[hybrid DFT (HSE06)] MgScTiCSn (Pmmm), +2.25% uniaxial strain along [010]: computed E_gap = 0.0 eV
[r²SCAN+rVV10] HgGeTe (P3m1): shear modulus G = 13 GPa, elastic modulus = 34 GPa
[DFT (r2SCAN)] hexagonal F1 La1 O3 Si1 (P-62c), at 300 K: phonon frequency below which 50% of the heat is carried = 46 1/cm, phonon frequency below which 90% of the heat is carried = 246 1/cm
[r²SCAN+rVV10] monoclinic O5 V2 (P2₁/c): electric field gradient Vzz at V = 3.67 ×10²¹ V/m², EFG asymmetry parameter η at the V site = 0.95, size of the V NMR quadrupolar coupling CQ = 4.61 MHz, highest nuclear quadrupole resonance frequency of vanadium = 0.893 MHz; vs measured: O5 V2 (Pmmn): field gradient asymmetry 0.04 (for V, by nuclear magnetic resonance, on a single crystal), quadrupole coupling 0.805 MHz (for V, for ⁵¹V, by nuclear magnetic resonance, on a single crystal)
[hybrid DFT (HSE06)] hexagonal La2O3 (P-3m1), Hf on La's site next to Sr on La's site: Eb for (Hf_La–Sr_La)⁺¹ formed from Hf_La⁺¹ + Sr_La⁰ (> 0 is attractive) = 0.47 eV, Eb for (Hf_La–Sr_La)⁰ formed from Hf_La⁺¹ + Sr_La⁻¹ (> 0 is attractive) = 0.20 eV
[DFT-PBEsol] CsCl-type NiAl (remark: without LO-TO splitting): ω_max(Γ) = 303 1/cm
[DFT (r2SCAN)] cubic Ce1 H6 Ir1 Na1 (F-43m): N_5d(EF) of Ce in states/(eV·Ce atom) = 0.45, N_4f(EF) of Ce in states/(eV·Ce atom) = 2.25, N_5d(EF) of Ir in states/(eV·Ir atom) = 0.31, N_1s(EF) of H in states/(eV·H atom) = 0.030
[MACE-MPA-0 (machine-learned potential)] rhombohedral Al1 In2 N5 Sc2 (R3m), R3m order with 12% unlike pairs: volume per atom = 11 Å3/atom
[a hydrogen-like model (on r²SCAN's band mass)] 3C-SiC, Si-site Al (remark: a hydrogen-like estimate): acceptor charge transition level referenced to the VBM = 0.18 eV, trap depth of the deepest defect level, relative to the nearest band edge = 0.18 eV
[HSE06+D3] orthorhombic Ag2 Ba1 Te2 (Pnma): net spin moment = 0.0 Bohr magnetons per atom
[r²SCAN+rVV10] tetragonal Ba2 S2 Se2 Zr1 (I4/mmm): heat of formation = -2.2 eV atom⁻¹
[r²SCAN+rVV10 with HSE06 band edges] monoclinic Cs3 Pm1 Pr2 S6 (C2/m), Pr-site Zr (remark: further charges may be stable): unpaired electron count excluding 4f shells at charge +1 = 0.00, unpaired electron count excluding 4f shells at charge 0 = 1
[r²SCAN with HSE06's shift] amorphous Sn71W18In11 oxide (remark: a learned potential made the glass): computed Tauc optical gap = 3.15 eV, refractive index n at λ = 633 nm = 2.054
[hybrid DFT (HSE06)] tetragonal Rb2 S4 Ta1 Tl1 (I-4): computed E_gap = 2.5 eV
[DFT (r2SCAN)] hexagonal Pd2 Pt3 Sr1 (P6/mmm): heat of formation = -0.6 eV atom⁻¹
[DFT (r2SCAN)] tetragonal Cd1 Ge2 Tm2 (P4/mbm): bulk modulus = 85 GPa